First-principles data

| Crystal | Space group | Functional | r2SCAN Eg w/o SOC [eV] | experiment |
|---|---|---|---|---|
| Fr3Na2F5 (francium sodium fluoride) | #139 | r2SCAN | 5.47 | - |
| Sr2InTaO6 (strontium indium tantalum oxide) | #87 | r2SCAN | 4.85 | Sr2InTaO6 (P21/c): band gap = 3.84 eV (powder, diffuse reflectance) |